Q: What does TASK give for AgAlTe2 (I-42d) (using the r2SCAN-rVV10 relaxed structure)?
A: The calculated electronic band gap is 2.63 eV.
Measurements on AgAlTe2 (I-42d) find a band gap of 2.35 eV (chalcopyrite).

Q: What does rVV10 give for La3LuSe6 (Pnnm)?
A: The calculated electronic band gap is 0.47 eV.
Measurements on it find a band gap of 1.26 eV (powder, diffuse reflectance).

Task: estimate the HSE06 result for C2FeMgO6 (P-1).
Answer: calculated electronic band gap 4.01 eV

Q: What does HSE06 give for AuCuPd14 (Amm2)?
A: The calculated electronic band gap is 0.00 eV.

Task: estimate the HSE06 result for Mo2VZr2 (R-3m) (using the Ti2VMo2 cell parameters).
Answer: calculated electronic band gap 0.00 eV

Task: estimate the HSE06 result for Cu2Se4SnTl2(110) (Fmm2) (8.0 Å thin film).
Answer: calculated electronic band gap 1.64 eV

Task: estimate the HSE06 result for ordered Cd0.8Zn0.2O (I4).
Answer: calculated electronic band gap 1.05 eV
When Cd0.8Zn0.2O (alloy, Fm-3m) is measured, the optical gap is 2.52 eV (film, Optical gap).

Task: estimate the HSE06 result for Cs2WS4 (Pnma).
Answer: calculated electronic band gap 3.00 eV

Task: estimate the M05-2X result for AlCs2F4H (P4/mmm).
Answer: calculated electronic band gap 7.92 eV

Task: estimate the HSE06 result for CrIPo (C2/m).
Answer: calculated electronic band gap 0.93 eV

Task: estimate the PBEsol result for MgMn2O8 (P-3m1).
Answer: calculated electronic band gap 1.70 eV

Task: estimate the HSE06 result for BaPdSiZn2 (I4mm).
Answer: calculated electronic band gap 0.00 eV